DFT results

Within HSE06, V5S4 [I4/m] is found to have an atomic volume of 14 Å³ per atom. Experiment gives it a volume of 14.47 Å³/atom (diffraction).